r2SCANh run on perovskite bismuth indate (space group #33) finished: calculated direct band gap = 4.33 eV, calculated fundamental gap including spin–orbit effects = 3.77 eV, crystallographic density D_x = 8.79 g/cc, formation energy ΔE_cp relative to the most competing phases = 34 meV atom⁻¹
r2SCAN run on hexagonal AgSe7SiY3 (space group #173) finished: atomic volume = 23.6 Å3/atom
r2SCAN run on Prussian blue analogue C6FeK2N6Ni finished: μ_0M = 0.089 T
HSE06 run on orthorhombic MoW2 (space group #65) (remark: doubtful: it includes the strain energy of another functional's geometry) finished: E_f = 0.00 eV atom⁻¹
r2SCAN run on rhombohedral Ni8RhY3 (space group #166) finished: number of electrons in occupied 4d states per Y atom = 2.2, band center ε_4d − E_F of occupied Y states = -2.69 eV, number of electrons in occupied 3d states per Ni atom = 8.8, band center ε_3d − E_F of occupied Ni states = -1.96 eV, number of electrons in occupied 4d states per Rh atom = 8.4, band center ε_4d − E_F of occupied Rh states = -2.73 eV
r2SCAN+rVV10 run on Rb2NbBr5Cl (space group I4mm) finished: magnitude of e²qQ/h at the Nb site = 68.2 MHz, highest pure quadrupole resonance frequency of niobium = 11.4 MHz, electric field gradient V_zz at Cl = 5.03 ×10²¹ V/m², Cl quadrupolar asymmetry parameter η_Q = 0.00, magnitude of e²qQ/h at the Cl site = 9.94 MHz, highest pure quadrupole resonance frequency of chlorine = 4.97 MHz
r2SCAN run on monoclinic Nb2O13Se4 (space group #7) (remark: signs depend on the cell's orientation) finished: ionic contribution to the Pockels coefficient r21 = 1.72 pm/V, ionic contribution to the Pockels coefficient r42 = 1.29 pm/V, ionic contribution to the Pockels coefficient r33 = 0.87 pm/V, ionic contribution to the Pockels coefficient r23 = 0.55 pm/V, ionic contribution to the Pockels coefficient r62 = -0.60 pm/V, ionic contribution to the Pockels coefficient r53 = -0.28 pm/V
PBEsol+DMFT at 600 K with a fixed double counting, paramagnetic run on hexagonal FeNZr2 (space group #194), double counting: fixed, bands: pbesol, kelvin: 600 finished: gap in the paramagnetic DMFT spectral function = 0.0 eV, mass enhancement m*/m from DFT+DMFT = 2.17, γ per formula unit (DMFT) = 11.1 mJ/(mol K²), largest long-lived local moment along one axis in paramagnetic DMFT = 0.89 μB, largest equal-time local moment ⟨m_z²⟩^(1/2) from dynamical mean-field theory (DMFT) = 1.98 μB
r2SCAN shifted to the HSE06 gap run on triclinic Na2O8PdSe2 (space group #2) finished: E_onset (direct absorption, α = 1/μm) = 4.03 eV, calculated absorption onset relative to the band gap = 0.25 eV, α_dir(589 nm) = 0.00 per μm, ideal solar cell efficiency η (thickness L = 0.5 μm, direct absorption) = 0.1 %
MACE-MPA-0 (machine-learned potential) run on Cu2ZnPbS4 (space group Ama2) finished: atomic volume = 21.2 Å3/atom
r2SCAN run on tetragonal GeSbZr (001) surface (space group #129), terminated by Sb over Zr finished: outward relaxation of surface Sb atoms relative to the slab center = -0.11 Å
r2SCAN run on orthorhombic MgPt3 (space group #65), substitutional Ag impurity at the Pt site (AgPt) (next to 4 Mg and 8 Pt), doped with 4.17% silver finished: a = 5.635 Å, unit-cell parameter b = 7.603 Å, unit cell dimension c = 2.863 Å, mean distance between the dopant and its 12 nearest neighbours = 2.807 Å, relative change in volume per atom = 0.522 %
HSE06 run on cubic Li3N3U (space group #221) finished: E_f = -1.12 eV atom⁻¹
r2SCAN run on hexagonal Ga6In2Mg (space group #191) finished: imaginary dielectric function ε_2 (interband only) at 0.5 eV = 98, imaginary dielectric function ε_2 (interband only) at 0.75 eV = 70, imaginary dielectric function ε_2 (interband only) at 1 eV = 47, imaginary dielectric function ε_2 (interband only) at 1.25 eV = 38, imaginary dielectric function ε_2 (interband only) at 1.5 eV = 37, imaginary dielectric function ε_2 (interband only) at 2 eV = 37
r2SCAN run on tetragonal As2BaNb2 (space group #139) finished: E_f = -0.90 eV atom⁻¹
r2SCAN+rVV10 run on triclinic HfZrO4(101)/TiAl(001) interface, which rearranged (remark: an idealized interface; this method failed its lab check) finished: inverse areal capacitance of the interface with ions held fixed = -3.2 m²/F, additional equivalent oxide thickness (EOT) with clamped ions = -1.1 Å
r2SCAN+rVV10 run on PtSnS4 (space group P2/m), at 600 K finished: lattice contribution to the thermal conductivity along a within one grain of size 100 nm = 10 W/mK, b-axis lattice thermal conductivity of a single 100 nm grain = 12 W/mK, intragrain lattice thermal conductivity along c for a grain size of 100 nm = 0.61 W/mK
PBEsol run on orthorhombic Ca3Ir2Zn3 (001) surface (space group #63), 7.4 Å slab finished: electronic density of states near the Fermi level (within about 0.2 eV) = 0.192 states/eV per atom
r2SCAN run on hexagonal AgSnTi (space group #194) finished: imaginary dielectric function ε_2 (interband only) at 0.5 eV = 36, imaginary dielectric function ε_2 (interband only) at 0.75 eV = 38, imaginary dielectric function ε_2 (interband only) at 1 eV = 38, imaginary dielectric function ε_2 (interband only) at 1.25 eV = 31, imaginary dielectric function ε_2 (interband only) at 1.5 eV = 24, imaginary dielectric function ε_2 (interband only) at 2 eV = 17
r2SCAN run on tetragonal Cu4Ga3InY2 (space group #115) finished: 11 component of the elastic stiffness tensor in Voigt notation = 158 GPa, 12 component of the elastic stiffness tensor in Voigt notation = 57.1 GPa, 13 component of the elastic stiffness tensor in Voigt notation = 81.4 GPa, 33 component of the elastic stiffness tensor in Voigt notation = 147 GPa, 44 component of the elastic stiffness tensor in Voigt notation = 41.5 GPa, 66 component of the elastic stiffness tensor in Voigt notation = 40.3 GPa
r2SCAN run on Ba4N2BrI (space group C2/m) finished: atomic volume = 30.6 Å3/atom
r2SCAN+rVV10 run on NbP(101)/cubic CdSe(110) interface finished: shortest interatomic distance across the interface = 2.58 Å, interfacial dipole = 0.06 eV
r2SCAN+D3(BJ)-ATM+SOC run on AuBiTe (space group P213) (remark: doubtful: it includes the strain energy of another functional's geometry) finished: E_f = -0.06 eV atom⁻¹
optB86b-vdW run on 1T-platinum ditelluride, +1% strain along [11-20], no Poisson relaxation finished: electronic density of states near the Fermi level (within about 0.2 eV) = 0.428 states/eV per atom, average Fermi velocity = 5.614 10⁵ m/s, total energy per atom referenced to zero strain = 1.116 meV atom⁻¹, uniaxial tensile stress (negative in compression) = 1.505 GPa
r2SCAN run on DyRhZn (space group Pnma) finished: mean Bader atomic volume of dysprosium = 16.4 Å^3, mean Bader atomic volume of rhodium = 23.4 Å^3, mean Bader atomic volume of zinc = 15.6 Å^3
r2SCAN run on α-praseodymium metaborate, absolute temperature 600 K finished: median heat-carrier speed in the least thermally conductive direction = 2.6 km s⁻¹, median τ_ph (heat carriers, lowest-κ direction) = 2.8 ps
r2SCAN+rVV10 run on TlIn2F7 (space group Imm2) finished: modulus of rigidity (G) = 31 GPa, Young's modulus E = 76 GPa
r2SCAN run on orthorhombic Se5Th2 (space group #60) finished: calculated direct band gap = 1.07 eV, calculated fundamental gap including spin–orbit effects = 1.01 eV
r2SCAN run on orthorhombic MoNbTa (space group #42) finished: modulus of rigidity (G) = 63.0 GPa, Young's modulus E = 172 GPa, Poisson's ratio σ = 0.36, crystallographic density D_x = 11.9 g/cc, incompressibility K = 209 GPa, universal elastic anisotropy index = 1.0 [observed: MoNbTa (bcc, Im-3m): bulk modulus = 174 GPa (polycrystal, as laser-clad deposit, some gas porosity)]
PET-MAD-S 1.6 (machine-learned potential) run on wurtzite zinc selenide (space group #186) finished: atomic volume = 22.8 Å3/atom [observed: volume = 22.39 Å³/atom (diffraction)]
r2SCAN+U run on monoclinic F8Fe3Fr2 (space group #12) finished: splitting between the top valence band and the next same-spin band = 0.00 eV, energy offset to the valence-band maximum of the other spin channel = 1.53 eV
r2SCAN run on Hf2CoAl8 (space group P4/mmm) finished: R at λ = 450 nm = 50 %, R at λ = 550 nm = 49 %, R at λ = 633 nm = 53 %, R at λ = 650 nm = 54 %